Crystal, Symmetry, Case, Functional, Remark, Result, lab value
4H-SiC channel with an amorphous Y0.6Mg0.4O0.79N0.34 dielectric, -, -, dielectric-dependent PBE0, a learned potential made the glass, calculated band-gap energy of the gate insulator 3.585 eV, -
rhombohedral Ba3Sb2O8, R-3m, -, the RPA on formation and cohesion (on r2SCAN's orbitals), -, ACFDT-RPA formation energy -2.37 eV per atom; RPA atomization energy per atom 4.72 eV per atom, -
tetragonal Ca2Ni4IrSb3, P-4m2, -, r2SCAN, -, iridium site moment 0.42 Bohr magnetons, -
orthorhombic YNiGa2, Cmcm, -, r2SCAN, -, reflectance (λ = 450 nm) 47 %; reflectance (λ = 550 nm) 50 %; reflectance (λ = 633 nm) 60 %; reflectance (λ = 650 nm) 60 %, -
monoclinic Y2Mo4O15, P2_1/c, at the r2SCAN geometry, HSE06 with spin-orbit coupling, -, calculated direct band gap 4.85 eV, -
TlSe-type In0.5Ga0.5Se, I4/mcm, "neutral indium monovacancy, 32 atoms/cell", HSE06, doubtful: a reported test of magnetic order or of stability may not show what is said of it, mean density of states in a window of roughly ±0.4 eV centred on E_F 0.201 states/eV per atom, -
trigonal Sr3Nb2VO9, P-3m1, -, HSE06, -, calculated direct band gap 1.26 eV, -
rhombohedral Li4AuBr5, R3m, -, PBEsol, -, CBM effective mass 0.35 m_0, -
orthorhombic Cu5Ni3, Cmmm, -, r2SCAN, -, E_form 0.05 eV per atom, -
trigonal CsZn2TlSb2, P-3m1, -, r2SCAN+rVV10, -, density-of-states mass of conduction electrons 0.58 m_0; N_c at 300 K 1.1e+19 cm⁻³; energy separation to the next conduction band 0.77 eV; effective mass of holes 0.39 m_0; effective hole mass for density of states calculations 0.70 m_0; N_V (300 K) 1.5e+19 cm⁻³, -
tetragonal SrHfPd2, P4/mmm, -, SevenNet-l3i5 (machine-learned potential), -, min. optical phonon freq. at Γ (imag. as negative) 40.73 cm-1, -
Re3Fe13, Amm2, -, "r2SCAN+DMFT at 600 K with a fixed double counting, paramagnetic, with an assumed rate for phonons", -, dc resistivity ρ at T = 600 K (DMFT) 68 μΩ cm; DMFT Seebeck coefficient at 600 K 3 μV K⁻¹, -
tetragonal Ta2Co2InSb, P-4m2, -, r2SCAN+rVV10, -, E_form -0.21 eV per atom, -
monoclinic Ti4W2Si3C3, C2/c, -, r2SCAN, -, interband part of Im ε(ω) at a photon energy of 3 eV 15; interband part of Im ε(ω) at a photon energy of 5 eV 13, -
monoclinic CaTi2F10, C2, -, r2SCAN, -, frequency of the most intense Raman mode 629 cm-1; percentage of the total Raman spectral area in the strongest line 19; Raman scattering efficiency of the most intense mode 26 ×10⁻⁹ per cm per sr; total Raman scattering efficiency S 130 ×10⁻⁹ per cm per sr; orientationally averaged clamped-ion permittivity 2.18, -
monoclinic C18H10Cl2N2O4, P2_1/c, -, rVV10, -, cell volume per atom 10.1 Å3/atom, "volume = 10.73 Å³/atom (305 K, diffraction)"
hexagonal La5Sn3Se, P6_3/mcm, -, r2SCAN, -, nearest-neighbour La–Se distance 3.02 Å; nearest-neighbour La–Sn distance 3.34 Å, -
monoclinic Pd5Pt, C2/m, -, r2SCAN + SOC, -, magnetocrystalline anisotropy constant 1.59 MJ/m³; magnetic anisotropy energy (MAE) 0.15 meV per magnetic atom; magnetic anisotropy field H_K 12 T; magnetic hardness parameter κ 4.11; theoretical maximum energy product 24 kJ/m³; spin magnetization 0.34 T, -
monoclinic NaSrI2Br, P2_1/m, -, r2SCAN + SOC, -, valence-band spin-splitting energy 0.00 meV; valence-band spin-splitting coefficient α 0.00 eV Å; energy separation of the spin-split conduction bands 0.00 meV; coefficient α of the linear-in-k spin splitting in the conduction band 0.00 eV Å, -
BaRhInGe, P4/nmm, -, r2SCAN, -, 5p orbital population per Ba atom (occupied states) 6.0; occupied Ba 5p band center relative to the Fermi level -14.12 eV; 4d orbital population per Rh atom (occupied states) 8.4; occupied Rh 4d band center relative to the Fermi level -2.87 eV; 5s orbital population per In atom (occupied states) 1.3; occupied In 5s band center relative to the Fermi level -5.19 eV, -
LiTlGeF6, P312, -, r2SCAN shifted to the HSE06 gap + SOC, -, static index of refraction (electronic only) 1.53; ε_inf 2.34; 589 nm refractive index 1.55; birefringence in the long-wavelength limit 0.008; birefringence Δn at 589 nm 0.007; Abbe number V_d 43, -
orthorhombic ScTaIr2Sb2, Pmn2_1, conduction-band electrons, HSE06 + SOC, -, maximum PF/τ at 300 K 3.8 ×10¹⁰ W/(m K² s); maximum PF/τ at 600 K 12 ×10¹⁰ W/(m K² s); maximum PF/τ at 900 K 21 ×10¹⁰ W/(m K² s), -
C12H6Li2O4, P21/c, -, r2SCAN+rVV10, -, splitting of the top two valence bands 0.00 eV, -
triclinic Rb6CrF12, P-1, -, r2SCAN, -, cell volume per atom 20.5 Å3/atom, -
orthorhombic Ca2CdP2, Cmc2_1, -, r2SCAN, signs depend on the cell's orientation, purely electronic Pockels coefficient r33 0.81 pm/V; purely electronic Pockels coefficient r23 0.51 pm/V; purely electronic Pockels coefficient r51 -0.40 pm/V; purely electronic Pockels coefficient r13 -0.39 pm/V; purely electronic Pockels coefficient r42 0.53 pm/V, -
monoclinic MnTiVSe2S2, Cm, -, r2SCAN, -, stiffness matrix element C11 109 GPa; stiffness matrix element C12 39.1 GPa; stiffness matrix element C13 32.5 GPa; stiffness matrix element C22 130 GPa; stiffness matrix element C23 34.5 GPa; stiffness matrix element C33 118 GPa, -
monoclinic Ta3H2, C2/m, -, r2SCAN, -, CIE L* 77; CIELAB red-green coordinate a* 0.00; b* coordinate in CIELAB colour space 1; colour coordinate C* (CIELAB) 1, -
monoclinic CsH2PO4, P2_1/m, -, HSEsol, -, θ_Debye 249 K, -
IrPTe, Pbca, Ir vacancy, r2SCAN with HSE06 band edges, further charges may be stable, charge-state transition level (−/2−) referenced to the VBM 1.07 eV; charge-state transition level (−/2−) under the CBM 0.46 eV; charge-state transition level (2−/3−) referenced to the VBM 1.39 eV; charge-state transition level (2−/3−) under the CBM 0.14 eV, -
tetragonal Li2CaSiS4, I-42m, -, r2SCAN, -, energy above the convex hull 9 meV atom⁻¹; cohesive energy of the solid 4.24 eV per atom; ρ 2.26 g cm⁻³, -
monoclinic Tl2CeBr2Cl4, C2/m, -, r2SCAN+rVV10, -, splitting of the top two valence bands 0.16 eV, -
monoclinic NaAgNpS3, P2_1/m, -, r2SCAN, -, b-axis hole effective mass 1.0 m_0; hole effective mass m_h* at 2° to the [101] axis 32 m_0, -